## Bi₂HgTe₄ (R3̄m)
HSE06 with spin-orbit coupling results
band gap by HSE06 with spin-orbit coupling: 0.06 eV
inversion energy by HSE06 (negative if inverted): -0.13 eV
topological band gap by HSE06: 0.00 eV

## AlCrF6 (R-3)
r2SCAN+U results
computed band gap: 3.9 eV

## AlB2-type VB₂ (P6/mmm)
AM05 results
resistivity times mean free path, ρλ (in the basal plane): 7.525 10⁻¹⁶ Ω m²
resistivity times mean free path, ρλ (along c): 6.259 10⁻¹⁶ Ω m²

## ZrOsP (P6̄2m)
isotropic Eliashberg theory in PBEsol results
superconducting temperature by isotropic Eliashberg theory: 18.1 K
expt.: superconducting temperature 7.4 K (C22 (Fe2P type))

## SrFI (P4/nmm)
PBEsol results
volume: 26 Å³ per atom

## BP with 40% BAs, doped with 10^18.5 cm⁻³ Be, grown at 900 °C with anion share 0.25 and 10^−3 bar of hydrogen, annealed at 575 °C
VASP (PBEsol with hybrid band edges) results
remark: an upper limit
log10 of the compensating charge per cm³: 12

## CaTa₂O₆ (P3̄1m)
PBEsol results
lowest optical phonon at the zone centre (negative if imaginary): 14.03 cm⁻¹
mean electronic relative permittivity: 4.332
long-wavelength refractive index (mean over directions): 2.081
birefringence (extraordinary less ordinary index): -0.375

## NiClF (P3m1)
r2SCAN+U+rVV10 results
volume: 15 Å³ per atom

## Be-doped GaSe (10^17.8 cm⁻³) grown at 900 °C with an anion share of 1
HSE06 defect energies in mass action results
log10 of the solubility per cm³: 17.69
supersaturation: 0.0409 eV

## Rb (Im3̄m), (111) biaxial strain, ε = +2.4%
vdW-DF-cx results
volume: 74 Å³ per atom
expt.: unstrained Rb (Im-3m): volume 88.56 Å³/atom (90 K, diffraction)

## IrTe₆I₃ (R3̄c)
HSE06 results
computed band gap: 1.3 eV

## ScPb₂ (Cmcm)
r2SCAN results
shear modulus: 27 GPa
Young's modulus: 69 GPa

## Na₂SO₃ (P3̄)
G0W0@r2SCAN (without spin-orbit coupling, for such light atoms) results
computed least direct gap by G0W0 with spin-orbit coupling: 8.70 eV
computed excess of the least direct gap over the band gap by G0W0 with spin-orbit coupling: 0.22 eV

## ordered In₀.₂₅Ga₀.₇₅Sb (P3m1)
PET-OMat-S (machine-learned potential) results
volume: 32 Å³ per atom

## Ba₃Si₂O₄Te₃ (R3m)
HSEsol results
net magnetic moment: 0.0 μB per atom

## B2 NdZn
PET-OMat, Reuss's bound at 300 K (on a structure that the potential relaxed and DFT didn't) results
Reuss bulk modulus at 300 K by a learned potential: 49 GPa

## KNa₂BrF₂ (P4/mmm)
r2SCAN results
formation energy: -2.6 eV per atom

## HgZnTe2 (R-3m)
PBEsol results
formation energy: -0.1 eV per atom

## Ce4B3C4 (P2/m)
r2SCAN+rVV10 results
net magnetic moment: 0.0 μB per atom

## AgHg₂InTe₄ (I4̄2m)
r2SCAN+rVV10 results
bulk modulus: 44 GPa

## Li₃Co₂RuO₆ (C2)
r2SCAN+U results
remark: the magnetic order is undecided
largest atomic moment: 2.63 μB
magnetisation: 0.00 T
lead of parallel spins over the best other order: -27 meV per magnetic atom

## KMg₃Pt₂ (P6/mmm)
r2SCAN+rVV10 results
volume: 23 Å³ per atom

## MgPtPb (F4̄3m)
r2SCAN results
volume: 22 Å³ per atom

## TaRuCo₂ (P4/mmm)
r2SCAN results
formation energy: -0.1 eV per atom